Calculated properties

Task: estimate the r2SCAN meta-GGA result for La2Cu2O5 [C2/c, #15].
Answer: average volume per atom 12.9 Å3/atom
As measured, La2Cu2O5 (Pbam) has a volume of 12.44 Å³/atom (10 K, diffraction).

Task: estimate the DFT (PBEsol) result for Sr2CuO3 [Immm].
Answer: average volume per atom 14.2 Å3/atom
Experiment gives Sr2CuO3 (Immm) a volume of 14.54 Å³/atom (diffraction).